Calculated properties

* ilmenite NiTiO₃: r2SCAN volume 10.0 Å³/atom [observed: volume = 10.11 Å³/atom (diffraction)]
* SmRh3C (space group Pm-3m), holes: r2SCAN + SOC (remark: The undoped crystal's own electrons and holes change the coefficient by 10 μV/K or more up to 10²⁰ per cm³ at 300 K, up to 10²¹ at 600 K and up to 10²¹ at 900 K, and the second set's often at heavier doping and lower temperature too. Those values, of which some even have their sign reversed, hang on the overlap, and on giving electrons and holes the same relaxation time. r2SCAN can close a real gap. In the DFT code and without spin-orbit coupling, HSE06 gives these bands no gap) Seebeck coefficient at 300 K (doping 1e+18 per cm³) -8 μV/K, Seebeck coefficient at 300 K (doping 1e+19 per cm³) -8 μV/K, Seebeck coefficient at 300 K (doping 1e+20 per cm³) -7 μV/K, Seebeck coefficient at 300 K (doping 1e+21 per cm³) -2 μV/K
* Pd₂AsTe (space group P6̄m2, no. 187): r2SCAN states at the Fermi level 0.51 per eV per atom
* Zr₂VGa₃ (space group R3̄m, no. 166): PET-OMat-S (machine-learned potential) lowest optical phonon at the zone centre (negative if imaginary) 72.07 cm⁻¹
* Ga₄Se₃S (space group Pmn2₁, no. 31), neutral selenium vacancy (site 2 of 3), supercell size: 32 atoms: DD-PBE0 theoretical widest gap near the Fermi level 1.126 eV, theoretical gap between filled and empty levels 1.126 eV
* BaLa₂Se₃ (space group P3̄m1, no. 164): PET-OMat-S (machine-learned potential) lowest optical phonon at the zone centre (negative if imaginary) 70.26 cm⁻¹
* LaCo₂Ru (space group R3̄m, no. 166): r2SCAN log moment slope with log volume 1.16, hydrostatic bulk modulus 103 GPa
* hexagonal ZnIn₂S₄ (space group P6₃mc, no. 186), 2D sheet, 1 ML: LDA cleavage energy 0.45 J/m2